thulium disilicate (space group P-1, triclinic)
functional: DFT (r2SCAN)
average volume per atom: 11.5 Å^3/atom
experimental value: volume 11.70 Å³/atom (diffraction)